First-principles data

Ni3IrO8 (space group #10) was studied in r²SCAN, where its volume equals 9 Å³ per atom. Within GGA-PBEsol, Os3Pd4 (space group #12) is found to have a volume of 14 Å³ per atom. Within PET-MAD-S 1.6 (machine-learned potential), Ge4SSe2Te (space group #160) is found to have a volume of 24 Å³ per atom. Cu5Sn2Te7 (space group #5) was studied in r2SCAN+rVV10, where its volume equals 28 Å³ per atom. GeSe2 (space group I-42d) was studied in r²SCAN, where its volume equals 28 Å³ per atom. Ga4In4P5As3 (space group #25) was studied in r²SCAN, where its volume equals 24 Å³ per atom. Within r2SCAN+D4, NbTeSe (space group #156) (NSP calculation) is found to have a volume of 25 Å³ per atom. Within r2SCAN+rVV10, Sn3As2 (space group #166) (NSP calculation) is found to have a volume of 25 Å³ per atom. Cr2UO6 (space group P-31m) was studied in r2SCAN+U, where its volume equals 11 Å³ per atom. Experimentally, it has a volume of 11.07 Å³/atom (diffraction). Hg8Se7S (space group #216) was studied in HSE, where its volume equals 29 Å³ per atom. Within rVV10, magnesium oxide (space group #225) is found to have a volume of 10 Å³ per atom. As measured, it has a volume of 9.44 Å³/atom (diffraction). Within HSE, CO2 (space group C2) is found to have a volume of 9 Å³ per atom. In the lab, CO2 (Pa-3) shows a volume of 14.82 Å³/atom (150 K, diffraction). In2AlAs3 (space group Cm) was studied in SevenNet-0 (machine-learned potential), where its volume equals 27 Å³ per atom. Within r2SCAN+rVV10, YPTeSe3 (space group P-1) is found to have a volume of 28 Å³ per atom. W3MoN4 (space group #25) was studied in PET-OMAD-S (machine-learned potential), where its volume equals 10 Å³ per atom. Within r²SCAN, Li4Pu3HfS8 (space group #166) is found to have a volume of 21 Å³ per atom. Within r²SCAN, K2AcNb2O7 (space group #139) is found to have a volume of 15 Å³ per atom. BaMgAl2Si (space group Imm2) was studied in r²SCAN, where its volume equals 24 Å³ per atom. TiPd4 (space group #87) was studied in GGA-PBEsol, where its volume equals 15 Å³ per atom. Within r2SCAN+rVV10, C16H13N3O (space group #7) is found to have a volume of 9 Å³ per atom. Within r²SCAN, Fe4Co2PtNi3 (space group Amm2) (at 9 GPa) is found to have a volume of 11 Å³ per atom. LaRhH6 (space group #166) was studied in r2SCAN+rVV10, where its volume equals 9 Å³ per atom. Within r²SCAN, HfNiP2 (space group #129) is found to have a volume of 14 Å³ per atom. Within r2SCAN+rVV10, Ge2InSbSe5 (space group R3m) is found to have a volume of 25 Å³ per atom.